Simulation summary

Calculations on AgTaO3 [Pnma] with HSE06 yield a calculated direct band gap of 3.37 eV.

With HSE06, we obtain for KEuVO4 [Cmcm] a calculated direct band gap of 1.39 eV.

With HSE06, we obtain for Cu3Mg2In3Si4S16 [P-4] a calculated direct band gap of 2.99 eV and a calculated fundamental gap including spin–orbit effects of 2.81 eV.

With HSE06, we obtain for Ba2YFe3O8 [P4/mmm] a calculated direct band gap of 2.76 eV.

With r2SCAN+rVV10, we obtain for K2NaNbSe4 [I-42m] a calculated direct band gap of 1.78 eV.

Calculations on Pb3Y2Si3O12 [P63/m] with HSE06 yield a calculated direct band gap of 4.10 eV and a calculated fundamental gap including spin–orbit effects of 3.91 eV.

Calculations on HgGa2Br8 [C2/m] with HSE06 yield a calculated direct band gap of 3.22 eV, a calculated fundamental gap including spin–orbit effects of 3.12 eV and a calculated SOC-corrected minimum direct gap of 3.14 eV.

With HSE06, we obtain for strontium amide [I41/amd] a calculated direct band gap of 3.89 eV and a calculated fundamental gap including spin–orbit effects of 3.75 eV.

Calculations on CeHoH2I4 [P-6m2] with r2SCAN+rVV10 (remark: 4f levels left out) yield a calculated direct band gap of 0.83 eV.

Calculations on α-trizinc diphosphide [P42/nmc] (geometry optimized with r2SCAN) with HSE06 with spin-orbit coupling yield a calculated direct band gap of 1.19 eV. Experimentally, Zn3P2 (P42/nmc) has a band gap of 1.5 eV.

Calculations on dibismuth tritelluride [R3m] with HSE06 yield a calculated direct band gap of 0.72 eV. Experimentally, Bi2Te3 (R-3m) has a smallest direct gap of 0.18 eV.

With HSE06, we obtain for In2Se5 [Cc] a calculated direct band gap of 1.97 eV and a calculated fundamental gap including spin–orbit effects of 1.88 eV.

Calculations on Cr2O(PO4) [C2/c] with r2SCAN+U yield a calculated direct band gap of 1.16 eV.

With r2SCANh, we obtain for Ca16La7BeSb8O48 [P1] a calculated direct band gap of 1.92 eV, a density of 5.11 g/cm^3 and a ΔE vs. competing phases of 85 meV/atom.

With HSE06, we obtain for NaIn(BF4)2 [P-3] a calculated direct band gap of 6.11 eV and a calculated fundamental gap including spin–orbit effects of 5.92 eV.

With HSEsol, we obtain for SrTiO3 [R-3c] a calculated direct band gap of 3.43 eV, a density of 5.28 g/cm^3 and a ΔE vs. competing phases of -49 meV/atom. Experimentally, SrTiO3 (Pm-3m) has a density of 5.13 g/cm³ (specific gravity). Experimentally, SrTiO3 (cubic perovskite) has a smallest direct gap of 3.75 eV (298 K, Gamma-Gamma).

Calculations on LiGeSi2As3 [C2/m] with HSE06 yield a calculated direct band gap of 2.07 eV.

Calculations on defect chalcopyrite mercury selenogallate [I-4] (using the r2SCAN-rVV10 relaxed structure) with mBJ yield a calculated direct band gap of 1.93 eV. As measured, it has a smallest direct gap of 1.95 eV (thiogallate, 300 K, optical).

With HSE06, we obtain for lithium diarsenate [P-1] a calculated direct band gap of 6.04 eV and a calculated fundamental gap including spin–orbit effects of 6.00 eV.

With HSE06, we obtain for (NH4)2Mn(SO4)F3 [P21/c] a calculated direct band gap of 3.90 eV.

With HSE06, we obtain for Na2Ti3O7-type lithium trititanate a calculated direct band gap of 4.85 eV and a calculated fundamental gap including spin–orbit effects of 4.80 eV.

With HSE06, we obtain for SrAgPaS4 [Imma] a calculated direct band gap of 1.87 eV, a calculated fundamental gap including spin–orbit effects of 1.65 eV and a calculated SOC-corrected minimum direct gap of 1.65 eV.

Calculations on cesium scandium double molybdate [P-3m1] with HSE06 yield a calculated direct band gap of 5.21 eV and a calculated fundamental gap including spin–orbit effects of 5.19 eV.

With r2SCAN, we obtain for Y2Mg2O5 [P-3m1] a calculated direct band gap of 4.33 eV.

Calculations on K3NpV2S6 [C2/m] with HSE06 yield a calculated direct band gap of 0.41 eV.

With HSE06, we obtain for LiYbBi [P63mc] a calculated direct band gap of 0.26 eV and a calculated fundamental gap including spin–orbit effects of 0.00 eV.

With HSE06, we obtain for SrGeO3 [I41/a] a calculated direct band gap of 4.02 eV. Experimentally, SrGeO3 (cubic perovskite, Pm-3m) has a smallest direct gap of 3.5 eV.

With HSE06, we obtain for Sr3CuIrO6 [C2/c] a calculated direct band gap of 1.62 eV.

Calculations on manganese bismuth telluride [R-3m] with HSE06 yield a calculated direct band gap of 1.19 eV. When it is measured, the band gap is 0.17 eV (single crystal, 30 K, infrared interband onset).

Calculations on tricalcium dinitride [Pbcn] with r2SCAN yield a calculated direct band gap of 1.86 eV. In experiments on Ca3N2 (α, anti-bixbyite, Ia-3), the band gap is 1.55 eV.

Calculations on Sr2OsO6 [P21/c] with HSE06 yield a calculated direct band gap of 2.41 eV, a calculated fundamental gap including spin–orbit effects of 2.29 eV and a calculated SOC-corrected minimum direct gap of 2.32 eV.

Calculations on orthorhombic lithium indium disulfide with HSE06 yield a calculated direct band gap of 3.35 eV. When LiInS2 (Pna21) is measured, the band gap is 3.57 eV (orthorhombic).